With LDA, we obtain for Ga₅InP₃Sb₃ (P3m1) a volume of 25 Å³ per atom.
Calculations on Rb6U2Mo4O21 (P-1) with r²SCAN yield a volume of 18 Å³ per atom.
Calculations on V₂BaF₆ (P3̄1m) with SevenNet-l3i5 (machine-learned potential) (remark: not the ground state) yield a volume of 17 Å³ per atom.
Calculations on In₂Se (indium(I) selenide) (P3̄m1) (-0.5% biaxial strain in the (11-20) plane) with r²SCAN yield a volume of 27 Å³ per atom.
Calculations on SrC₂ (strontium carbide) (Cmce) with r²SCAN yield a volume of 19 Å³ per atom. Experiment gives SrC2 (I4/mmm) a volume of 19.09 Å³/atom (diffraction).
Calculations on InCaON (Pca2₁) with HSE yield a volume of 17 Å³ per atom.
Calculations on InGeO₃ (P3̄1m) with GGA-PBEsol yield a volume of 15 Å³ per atom.
Calculations on ZnAu₂Y₃ (P4/mmm) with r²SCAN yield a volume of 23 Å³ per atom.
With HSE, we obtain for Mo4N3 (I4/mmm) a volume of 11 Å³ per atom.
Calculations on Al₂Sr₂O₅ (Ima2) with r²SCAN yield a volume of 12 Å³ per atom.
Calculations on CuNiAuHf (Pmmm) with GGA-PBEsol yield a volume of 15 Å³ per atom.
Calculations on Al₅Ni₂Sc (Immm) with r²SCAN yield a volume of 15 Å³ per atom.
With r2SCAN+SOC, we obtain for Hg₂Zn₃CdS₅Se (Cm) a volume of 23 Å³ per atom.
Calculations on Hf₂ZrCaO₇ (C2) with r2SCAN+rVV10 yield a volume of 15 Å³ per atom.
Calculations on SnCs₄GeS₆ (Cm) with r2SCAN+rVV10 yield a volume of 35 Å³ per atom.
With GGA-PBEsol, we obtain for InAcTe (P4/nmm) a volume of 32 Å³ per atom.
Calculations on Bi₂MgSr₂ (Cmc2₁) with r2SCAN+rVV10 yield a volume of 35 Å³ per atom.
With GGA-PBEsol, we obtain for Ni₂Zr₆N (C2/m) a volume of 17 Å³ per atom.
Calculations on GaZn₂Au₈ (C2/m) with HSE yield a volume of 17 Å³ per atom.
With r²SCAN, we obtain for Nb4Ru5Al (P4/mmm) a volume of 15 Å³ per atom.
Calculations on Au2RuSe3 (Pca21) with r2SCAN+rVV10 yield a volume of 19 Å³ per atom.
With r²SCAN, we obtain for La₄Mg₄N₄SO₃ (Cm) a volume of 17 Å³ per atom.
With PET-OMat-S (machine-learned potential), we obtain for Co₃Ti₃GeSi₂ (P6̄) a volume of 13 Å³ per atom.
With LDA, we obtain for TiS₃ (titanium trisulfide) (P2₁/m) a volume of 17 Å³ per atom. As measured, it has a volume of 18.12 Å³/atom (293 K, diffraction).